DFT results

| Compound | Space group | Method | Result | experimental value |
|---|---|---|---|---|
| Cs5MnOS3 | P-1 | PBE | largest atomic moment 2.78 μB; magnetisation 0.00 T; lead of parallel spins over the best other order -1.7 meV per magnetic atom | - |
| Na2Lu2B2TeO10 | P21/c | r²SCAN with independent particles and HSE06's gap, at 589 nm | birefringence at 589 nm, if that lies below the direct gap 0.016; refractive index at 589 nm, if that lies below the direct gap 1.80 | - |
| Eu2VO4 | I4/mmm, tetragonal | r²SCAN+U | energy of the trivalent state above the divalent one 0.80 eV per ion; shrinkage in volume from the divalent to the trivalent state 0.4 % | - |
| SnS | P213, cubic | PBE | calculated least direct gap 1.18 eV | SnS (orthorhombic puckered-layer (Pmcn), Pnma): smallest direct gap = 1.28 eV (300 K, polarized reflection/transmission) |